FeSeF7 in No. 161 by r²SCAN+U+rVV10 => cell volume per atom 17 Å^3/atom
Y3Au3Bi4 in No. 220, hole trapped by its own lattice distortion by r²SCAN+rVV10 (remark: no self-trapped carrier was found) => trapping energy E_trap 0.00 eV
half-Heusler ScPtSb, As_Sb defect, in the growth environment that most promotes this defect by r²SCAN with HSE06 band edges => energy of defect formation with the Fermi level at the gap centre 0.16 eV
HfTiC2 in No. 166 by DFT (r2SCAN) => modulus of rigidity 189 GPa, Young's modulus 452 GPa
RbH2AsO3Se in No. 8 by hybrid DFT (HSE06) => calculated minimum direct band gap 4.17 eV, calculated band gap including spin-orbit coupling 4.03 eV, calculated Eg^dir (with SOC) 4.06 eV
InGaAs2 in No. 122 by r²SCAN+rVV10 => bulk modulus K 67 GPa
CdAlPS in No. 160 by hybrid DFT (HSE06) => cell volume per atom 23 Å^3/atom
FeIr4 in No. 12 by optB88-vdW => total magnetic moment per atom 0.0 μB per atom
Y2RhGeSi in No. 12 by DFT (r2SCAN) => electric field gradient Vzz at Si 2.69 ×10²¹ V/m², EFG asymmetry (Si) 0.98
Ti5Ag3 in No. 115 by DFT (PBEsol) => D(E) averaged from about 0.2 eV below to about 0.2 eV above EF 1.282 states/eV per atom, spin polarization near the Fermi level 14.24 %, GH 53.23 GPa, aggregate Young's modulus Y (VRH) 140.3 GPa, elastic tensor component C11 222.4 GPa, elastic tensor component C12 80.60 GPa
Ti2C(110)/RbLuSe2(10-14) by r²SCAN+rVV10 (remark: this method failed a lab check: work of separation) => interface separation energy 1.19 J/m2
Al(SeH)Se in No. 28 by hybrid DFT (HSE06) => calculated minimum direct band gap 3.83 eV, calculated band gap including spin-orbit coupling 3.73 eV
Pd5AgSe in No. 123, Mn_Pd defect (12-fold site), substitution level 1/20 by SevenNet-l3i5 (machine-learned potential) => substitution energy 0.0 eV
C22H24CuN4O4 in No. 2 by r²SCAN+rVV10 => electron effective mass at 3° from the a axis 48 m_e
herbertsmithite (Cu3Zn(OH)6Cl2) by DFT (r2SCAN) => cell volume per atom 10 Å^3/atom [measured: volume = 10.54 Å³/atom (diffraction)]
α-V2O5 in Pmmn, +2.25% shear strain between [010] and [001] by hybrid DFT (HSE06) (remark: doubtful: it relaxed to a cell whose proportions differ from the given one's by over 8%) => calculated Eg 3.6 eV [measured: unstrained V2O5 (Pmmn): band gap = 2.23 eV]
Gd3YC2Te2 in No. 156 by DFT (r2SCAN) => volume magnetization μ0M 0.45 T, spin polarization at EF 22 %
Ca4SiN4 in No. 14, Si_N defect, Wyck. 4e, frac. coords [0.4, 0.53, 0.6] by r²SCAN with HSE06 band edges (remark: further charges may be stable) => FWHM at 300 K of the luminescence from hole capture by a centre of charge -1 0.46 eV
MgMn3Te4 in No. 129 by r²SCAN+rVV10 => mass per unit volume 5.18 g cm⁻³, energy relative to the most stable decomposition products 22 meV per atom, cohesion energy 3.44 eV/atom
I4/mcm CoSn2(101) on Fd-3m MgRh2O4(110) by r²SCAN+rVV10 (remark: this method failed a lab check: work of separation) => interface separation energy 2.72 J/m2
Tl2SnO3 in Pnma by DFT (r2SCAN) => hole effective mass along b 0.32 m_e, hole effective mass along the a axis 1.9 m_e, c-axis hole mass mh,c 2.5 m_e
SrSnGe2S6 in No. 15 by r²SCAN+rVV10 shifted to the HSE06 gap => long-wavelength index of refraction 2.54, electronic dielectric constant 6.47, refractive index at a wavelength of 589 nm 2.86, long-wavelength refractive-index anisotropy 0.122, Δn at 589 nm 0.376, photon energy at which the direct absorption coefficient reaches 1 μm⁻¹ 2.26 eV
Tl2NbCl6 in I4/mmm by r²SCAN+rVV10 => avg. spin mag. moment per Nb (own + induced) 1 μ_B
MgPt2P in No. 62 by DFT (r2SCAN) => absorption cross section per particle volume (C_abs/V) for a small sphere immersed in water, 400 to 700 nm 13 μm²/μm³, absorption cross section per particle volume (C_abs/V) for a small sphere immersed in water, 700 to 1350 nm 6.1 μm²/μm³
L21 NbNi2Ga by r²SCAN+rVV10 => D(E) averaged from about 0.2 eV below to about 0.2 eV above EF 0.564 states/eV per atom, Fermi velocity averaged over the Fermi surface 3.513 10⁵ m/s
SbAsTe3 in No. 159 by r²SCAN+rVV10 => E_exf 16.3 meV Å⁻²
TaVP4 in No. 8 by DFT (r2SCAN) => magnitude of the V quadrupole coupling constant 4.10 MHz, highest V NQR frequency 0.805 MHz
InGaAl2SbAs3 in No. 8 by hybrid DFT (HSE06) => calculated Eg 0.8 eV
Ba2Mg2Sb2Te in R-3m, neutral Te vacancy by r²SCAN+rVV10 => vacancy-induced Δμ_tot 0.97 μ_B
cubic gadolinium orthoaluminate by DFT (r2SCAN) => first-neighbor distance r(Al–O) 1.85 Å, first-neighbor distance r(Gd–O) 2.62 Å
Re3Ge7 in No. 63 by DFT (r2SCAN) => density of electronic states at εF 0.16 per eV per atom
C16H16O2S in P-1 by r²SCAN+rVV10 => single-crystal elastic constant C45 0.4 GPa, single-crystal elastic constant C46 1.8 GPa, single-crystal elastic constant C56 -2.2 GPa